Calculated properties

- pyrite FeS2: PBEsol mean atomic volume 13 Å^3/atom [expt.: volume 13.24 Å³/atom (diffraction)]